{"formula": "rhombohedral indium gallium zinc oxide", "sg": "R3m", "case": "Ir on the In site (Ir(In)), in the growth that favours it most", "xc": "r²SCAN with HSE06 band edges", "formation energy with Fermi level at valence band top (charge +3) [eV]": -2.67, "formation energy with Fermi level at valence band top (charge +2) [eV]": -2.27, "formation energy with Fermi level at valence band top (charge +1) [eV]": -1.24, "formation energy with Fermi level at valence band top (charge 0) [eV]": 0.70}
{"formula": "rhombohedral ytterbium oxychloride", "sg": "R3̄m", "xc": "r²SCAN+rVV10", "nearest neighbours (Yb–O) [Å]": 2.22, "nearest neighbours (Yb–Cl) [Å]": 2.74}
{"formula": "tetragonal LaGa₆Al", "sg": "P4/mmm", "case": "+2% uniaxial strain along [110]", "xc": "r²SCAN", "uniaxial stress, positive in tension [GPa]": 0.134}
{"formula": "L12 Fe₃Ge", "experiment": "Fe3Ge (P63/mmc): volume 12.21 Å³/atom (diffraction)", "xc": "BEEF-vdW", "volume [Å³/atom]": 12}
{"formula": "PtS4F", "sg": "P-1", "case": "holes", "xc": "HSE06+SOC", "highest power factor over relaxation time (with a coefficient of at least 100 microvolt per K, 300 K) [×10¹⁰ W/(m K² s)]": 9.1}
{"formula": "YBi2SbTe6", "sg": "C2/m", "xc": "r²SCAN+rVV10", "energy of formation [eV/atom]": -0.6}
{"formula": "orthorhombic VNiPt", "sg": "Pmmm", "xc": "r²SCAN", "cohesive energy with spin-orbit coupling [eV/atom]": 5.22}
{"formula": "rhombohedral BiSbTeSe₂", "sg": "R3m", "xc": "r²SCAN+rVV10", "electron mass (in the ab plane) [m_e]": 0.21, "electron mass (along c) [m_e]": 0.40}
{"formula": "(NH4)2PtCl6", "sg": "Fm-3m", "xc": "r²SCAN+rVV10", "bulk over shear modulus": 1.90, "longitudinal sound speed [km/s]": 3.51, "transverse sound speed [km/s]": 1.95, "mean sound speed [km/s]": 2.17, "Debye temperature [K]": 272, "minimum lattice thermal conductivity [W/(m K)]": 0.73}
{"formula": "hexagonal molybdenum ditelluride", "sg": "P6₃mc", "xc": "r²SCAN+rVV10", "distance to the next valence band [eV]": 0.00}
{"formula": "monoclinic CaMg₃Ti₄O₁₂", "sg": "Pm", "xc": "WC", "remark": "doubtful: it includes the strain energy of another functional's geometry", "energy of mixing from CaTiO3 and MgTiO3 in the Pnma structure [meV/atom]": 13.28}
{"formula": "orthorhombic Ba₅SiBi₂", "sg": "Pnma", "xc": "HSE06", "calculated least direct gap [eV]": 0.90, "calculated band gap with spin-orbit coupling [eV]": 0.59, "calculated least direct gap with spin-orbit coupling [eV]": 0.59}
{"formula": "orthorhombic LiRhGeO₄", "sg": "Imma", "xc": "r²SCAN", "bulk modulus [GPa]": 147}
{"formula": "tetragonal CaMgAu₂Ga", "sg": "I4̄m2", "xc": "r²SCAN", "energy of formation [eV/atom]": -0.6}
{"formula": "monoclinic NiPd₂CuSn₄", "sg": "C2/m", "case": "+2.4% uniaxial strain along [001]", "xc": "r²SCAN", "longest distance from Pd to its first shell of neighbours [Å]": 2.761, "mean transverse strain [%]": -0.944}
{"formula": "TaHTeSe", "sg": "R3m", "xc": "r²SCAN+rVV10", "distance to the next valence band [eV]": 0.15}